When BaB2HfO6 (#148) (uniaxial [11-20] strain of -1%) is calculated with HSE06+BSE, the binding energy of the lowest direct exciton is 1.055 eV, the energy of the lowest bright exciton is 6.082 eV and the refractive index at 589 nm with excitons is 1.879.
We ran HSE06+BSE on a nanosheet of LuOBr (#166) (1L) (remark: doubtful) and found that its binding energy of the lowest direct exciton is 0.965 eV and its energy of the lowest bright exciton is 4.503 eV.
We ran G0W0+BSE on a nanosheet of RhTeBr (#156) (1L) and found that its binding energy of the lowest direct exciton is 0.873 eV and its energy of the lowest bright exciton is 2.213 eV.
When ScZrTaO6 (P42nm) (-1.2% biaxial strain in the (001) plane) is calculated with HSE06+BSE, the binding energy of the lowest direct exciton is 0.429 eV and the refractive index at 589 nm with excitons is 2.282.
We ran G0W0+BSE on TaAlO4 (#109) and found that its binding energy of the lowest direct exciton is 0.521 eV and its refractive index at 589 nm with excitons is 2.130.
We ran HSE06+BSE on CsKH2I4 (I422) (at 0.5 GPa) and found that its binding energy of the lowest direct exciton is 0.674 eV, its energy of the lowest bright exciton is 4.109 eV and its refractive index at 589 nm with excitons is 2.116.
We ran HSE06+BSE on BaSi6N8O (#44) (at 3 GPa) and found that its binding energy of the lowest direct exciton is 0.587 eV, its energy of the lowest bright exciton is 5.202 eV and its refractive index at 589 nm with excitons is 2.103.
When Li2CaBr4 (C2/m) is calculated with HSE06+BSE, the binding energy of the lowest direct exciton is 0.791 eV, the energy of the lowest bright exciton is 4.973 eV and the refractive index at 589 nm with excitons is 1.900.
In experiments on CdCO3 (R-3c) at ambient pressure, the refractive index is 1.83 (at 589 nm, in the basal plane, tabulated mineral optical data). When otavite (CdCO3) (R-3c) (at 4.5 GPa) is calculated with HSE06+BSE, the binding energy of the lowest direct exciton is 1.005 eV and the refractive index at 589 nm with excitons is 1.911.
We ran HSE06+BSE on C8H4N2 (P21/c) and found that its binding energy of the lowest direct exciton is 1.394 eV, its energy of the lowest bright exciton is 2.955 eV and its refractive index at 589 nm with excitons is 1.943.
When MgC2 (#136) is calculated with evGW+BSE, the binding energy of the lowest direct exciton is 0.478 eV and the refractive index at 589 nm with excitons is 1.962.
We ran HSE06+BSE on CuNaSe (#67) (ε_biax = +2% in the (001) plane) and found that its binding energy of the lowest direct exciton is 0.497 eV, its reflectance at 589 nm is 19.92 % and its refractive index at 589 nm is 2.612.
We ran HSE06+BSE on Sr2ScNbO6 (Fm-3m) (on the lattice of Sr2AlNbO6) and found that its binding energy of the lowest direct exciton is 0.474 eV and its refractive index at 589 nm with excitons is 2.265.
We ran HSE06+BSE on TlAgNaPO4 (#82) and found that its binding energy of the lowest direct exciton is 1.019 eV and its refractive index at 589 nm with excitons is 2.062.
When La2ScAlO6 (R-3) is calculated with HSE06+BSE (remark: doubtful), the binding energy of the lowest direct exciton is 0.583 eV, the energy of the lowest bright exciton is 5.640 eV and the refractive index at 589 nm with excitons is 2.176.
When SiCl3 (R-3) (at 8 GPa) is calculated with HSE06+BSE, the binding energy of the lowest direct exciton is 1.063 eV, the energy of the lowest bright exciton is 5.113 eV and the refractive index at 589 nm with excitons is 2.002.
We ran HSE06+BSE on the (001) surface of SnF3 (Fm-3m) (4.3 Å film) and found that its binding energy of the lowest direct exciton is 2.431 eV and its energy of the lowest bright exciton is 2.454 eV.
When CdI2-type SiS2 (P-3m1) (-1% uniaxial strain along [11-20]) is calculated with HSE06+BSE, the binding energy of the lowest direct exciton is 0.349 eV.
We ran HSE06+BSE on GaTaO4 (F-43m) (on the lattice of GaVO4) and found that its binding energy of the lowest direct exciton is 1.516 eV, its energy of the lowest bright exciton is 5.331 eV and its refractive index at 589 nm with excitons is 1.594.
We ran HSE06+BSE on YSc3O6 (R-3) and found that its binding energy of the lowest direct exciton is 0.706 eV, its energy of the lowest bright exciton is 5.227 eV and its refractive index at 589 nm with excitons is 2.099.
When In6WO12 (R-3) is calculated with G0W0+BSE (remark: doubtful: the k-mesh, or the interpolation on it, may be too coarse), the binding energy of the lowest direct exciton is 0.508 eV.
When the (110) surface of Al2SiS (I-42d) (3.9 Å film) is calculated with HSE06+BSE, the binding energy of the lowest direct exciton is 0.938 eV and the energy of the lowest bright exciton is 1.349 eV.
We ran HSE06+BSE on the (11-20) surface plane of BeSrAsH (#156) (d_slab = 4.0 Å) and found that its binding energy of the lowest direct exciton is 1.283 eV and its energy of the lowest bright exciton is 1.570 eV.
We ran HSE06+BSE on 3R-AlCuO2 (ε_biax = -1% in the (11-20) plane) and found that its binding energy of the lowest direct exciton is 0.533 eV, its energy of the lowest bright exciton is 3.602 eV and its refractive index at 589 nm with excitons is 2.460.
We ran HSE06+BSE on C3H9ClSi (#11) (at 2 GPa) and found that its binding energy of the lowest direct exciton is 1.548 eV, its energy of the lowest bright exciton is 6.737 eV and its refractive index at 589 nm with excitons is 1.730.
We ran G0W0+BSE on Nb2Ba2O7 (#12) and found that its binding energy of the lowest direct exciton is 1.671 eV, its energy of the lowest bright exciton is 4.320 eV and its refractive index at 589 nm with excitons is 1.900.
In the lab, C2N2 (Pbca) shows a refractive index of 1.462 (film, at 670 nm, 100 K, two-laser interferometry). We ran HSE06+BSE on C2N2 (#61) (at 4 GPa) and found that its binding energy of the lowest direct exciton is 2.365 eV, its energy of the lowest bright exciton is 4.339 eV and its refractive index at 589 nm with excitons is 1.852.
When BeO (bromellite (wurtzite type), P63mc) is measured, the refractive index is 1.719 (at 589 nm). When BeO (wurtzite, P63mc) is measured, the exciton binding energy is 175 meV, or 0.175 eV. We ran HSE06+BSE on BeO (#216) and found that its binding energy of the lowest direct exciton is 0.653 eV, its energy of the lowest bright exciton is 8.805 eV and its refractive index at 589 nm with excitons is 1.829.
When C8H26Al2N4 (#2) (at 6 GPa) is calculated with G0W0+BSE, the binding energy of the lowest direct exciton is 0.799 eV and the refractive index at 589 nm with excitons is 1.798.
We ran HSE06+BSE on SnCa2F8 (#12) (in the unit cell of Sr2SnF8) and found that its binding energy of the lowest direct exciton is 2.167 eV, its energy of the lowest bright exciton is 5.032 eV and its refractive index at 589 nm with excitons is 1.518.
We ran G0W0+BSE on CTe2 (#136) and found that its binding energy of the lowest direct exciton is 0.896 eV.
We ran HSE06+BSE on PbKCsF6 (#156) and found that its binding energy of the lowest direct exciton is 2.803 eV, its energy of the lowest bright exciton is 3.366 eV and its refractive index at 589 nm with excitons is 1.648.